Simulation summary

crystal  symmetry  system  measured  theory  result
CsSCN  Pnma  (010) surface, ending in CsSCN over CsSCN  -  r2SCAN+rVV10  tensile surface stress averaged over directions 0.1 N/m
CrLiRbO4  P31c, #159  -  -  DFT (r2SCAN)  electrons per atom (filled shells, Rb 4p) 6.0; band centre from the valence band top (filled shells, Rb 4p) -8.26 eV; electrons per atom (filled shells, Cr 3d) 3.9; band centre from the valence band top (filled shells, Cr 3d) -3.42 eV; electrons per atom (filled shells, O 2p) 4.8; band centre from the valence band top (filled shells, O 2p) -1.80 eV
C18H16N2PtS2  Cc, #9  -  -  r2SCAN+rVV10  volume 10.1 Å³ per atom
BiY4O4I  Cmmm, #65  -  -  DFT (r2SCAN)  magnetic moment 0.00 μB per atom
Sn3RuBa  I4mm, #107  -  -  DFT (r2SCAN)  volume 26.9 Å³ per atom
Be2SeTe  I-42d, #122  +2.25% biaxial strain in the (100) plane, other dimensions held  -  MACE-MPA-0+D3(BJ) (machine-learned potential)  energy relative to the unstrained cell 10.36 meV/atom; mean in-plane stress, positive in tension 3.606 GPa
tetragonal PbTiO3 (210) grown on zinc-blende AlSb (110)  -  -  -  r2SCAN+rVV10  shortest distance across 1.76 Å
Zn2Pd2Zr  -  (100) film, about 11 Å thick (on the ordered crystal's own axes), with Au for the outermost Pd  -  hybrid DFT (HSE06)  work function 4.51 eV
FeMn2Nb3  P4/mmm, #123  -  -  DFT (r2SCAN)  log moment slope with log volume 2.41; hydrostatic bulk modulus 211 GPa
MgLaSi2  I41/amd, #141  -  -  DFT (r2SCAN)  mean on site force constant (La) 106 N/m; mean on site force constant (Mg) 74 N/m; mean on site force constant (Si) 128 N/m
NbAg2F8  C2/m, #12  -  -  r2SCAN+rVV10  magnetic moment 0.09 μB per atom
Pd3Gd  Pm-3m, #221  -  volume = 16.98 Å³/atom (diffraction)  DFT (r2SCAN)  volume 17.4 Å³ per atom
NiAs-type chromium monotelluride  P63/mmc, #194  -  -  DFT (r2SCAN)  interband ε2 (0.5 eV) 44; interband ε2 (0.75 eV) 25; interband ε2 (1 eV) 12; interband ε2 (1.25 eV) 8.7; interband ε2 (1.5 eV) 6.0; interband ε2 (2 eV) 3.9
InSr3  P4/mmm, #123  -  -  DFT (r2SCAN)  elastic constant (C11) 34.3 GPa; elastic constant (C12) 7.8 GPa; elastic constant (C13) 13.3 GPa; elastic constant (C33) 24.8 GPa; elastic constant (C44) 14.7 GPa; elastic constant (C66) 12.8 GPa
HgCdZn2Se4  I-42m, #121  -  -  DFT (PBEsol)  density 6.242 g/cm³; mean distance to the nearest neighbour 2.501 Å; lattice constant a 5.836 Å; lattice constant c 11.87 Å; mean distance from the Zn site to its 4 nearest neighbours 2.457 Å
VMn4Al3  P4/mmm  -  -  DFT (r2SCAN)  site moments (V) -1.91 μB
2H-SiC  P63mc  +0.75% biaxial strain in the (11-20) plane  unstrained SiC (cubic, F-43m): smallest direct gap = 6.0 eV (300 K)  DD-r2SCANH  computed smallest direct gap 5.384 eV
NiNb2Se2S4  C2/m, #12  -  -  r2SCAN+rVV10  mean on site force constant (Ni) 202 N/m; mean on site force constant (Nb) 270 N/m; mean on site force constant (Se) 131 N/m; mean on site force constant (S) 164 N/m
IrYSbO  P4/nmm, #129  -  -  DFT (r2SCAN)  permittivity at 633 nm (ε1) 12; permittivity at 633 nm (ε2) 11
Cu4MnSc  F-43m, #216  -  -  DFT (r2SCAN)  volume 13.8 Å³ per atom
Fe4Co2SiGe  P-4m2  -  -  PBEsol+DMFT  computed band gap 0.00 eV
Ba8As5H  C2, #5  -  -  diffusion Monte Carlo on cohesion (with LDA's fixed nodes, against r2SCAN)  correction by diffusion Monte Carlo to the cohesive energy -0.07 eV per atom
scheelite-type potassium pertechnetate  -  at 300 K  -  DFT (r2SCAN)  median lifetime (heat carriers) 3.2 ps
Ca2Si3O8  C2/m, #12  -  -  SevenNet-0 (machine-learned potential)  lowest optical phonon at the zone centre (negative if imaginary) 136.7 cm⁻¹